CaPd2Al2 (P4/nmm)
functional: r2SCAN
formation energy: -0.8 eV/atom

Ga4Al2O9 (P-3c1)
functional: r2SCAN
rms displacement along one axis at 0 K (Ga): 0.035 Å
rms displacement along one axis at 0 K (Al): 0.042 Å
rms displacement along one axis at 0 K (O): 0.049 Å

B2NAs (P-4m2), +1.6% uniaxial strain along [001], other dimensions held
functional: r2SCAN
computed band gap: 0.2 eV

BaRhF6 (barium hexafluororhodate(IV)) (R-3m)
functional: r2SCAN
site moments (Rh): 0.58 μB

Ca3La2 (R-3m), at 8 GPa
functional: HSE06
computed band gap: 0.0 eV

MnGa4 (Im-3m)
functional: WC
density of states within about 0.4 eV of the Fermi level: 0.407 states/eV per atom
largest spin moment on one atom: 1.089 μB
observed: ordered moment 0.8 μB (cubic PtHg4 type, for Mn, 1.5 K, neutron powder diffraction)

La2MgGeO6 (R-3)
functional: r2SCAN
electrons per atom (filled shells, Ge 4p): 0.9
band centre from the valence band top (filled shells, Ge 4p): -4.16 eV
electrons per atom (filled shells, O 2p): 5.0
band centre from the valence band top (filled shells, O 2p): -1.87 eV

NaLiSb2S4 (C2)
functional: r2SCAN
electron density of states mass: 1.2 m_e
effective density of conduction states at 300 K: 3.4e+19 per cm³
distance to the next conduction band: 0.05 eV
hole mass: 0.34 m_e
hole density of states mass: 0.36 m_e
effective density of valence states at 300 K: 5.3e+18 per cm³

SrCaZnSb2 (Cmc21)
functional: r2SCAN+rVV10
volume: 29 Å³/atom

SrCuHgF6 (C2)
functional: HSE06
sizes of the largest moments within atomic spheres (Cu): 0.82 μB

Ba3Zn2Si2 (C2/m)
functional: r2SCAN
states at the Fermi level per eV per atom of its element (Ba 5d): 0.73
states at the Fermi level per eV per atom of its element (Zn 3d): 0.007
states at the Fermi level per eV per atom of its element (Si 3p): 0.35

platinum silicide deposited on Ga2AsSb(001)
functional: r2SCAN
interface energy: 0.53 J/m²

K4HBrCl2 (P2/m)
functional: r2SCAN+rVV10
volume: 30 Å³/atom

Mg2In2Se5 (P-3m1)
functional: rev-vdW-DF2
computed band gap: 0.5 eV

CsSb(PO4)2 (P-3)
functional: r2SCAN
electron Frohlich coupling: 4.72
electron polaron binding: 218 meV
electron polaron mass: 3.7 m_e
hole Frohlich coupling: 8.21
mean longitudinal polar phonon: 44 meV

CaNiF6 (R-3), conduction-band electrons
functional: HSE06 + spin-orbit coupling
remark: The electrons are so heavy that they may hop rather than move in bands, which the calculation assumes
highest power factor over relaxation time (300 K): 16 ×10¹⁰ W/(m K² s)
highest power factor over relaxation time (600 K): 13 ×10¹⁰ W/(m K² s)
highest power factor over relaxation time (900 K): 9.9 ×10¹⁰ W/(m K² s)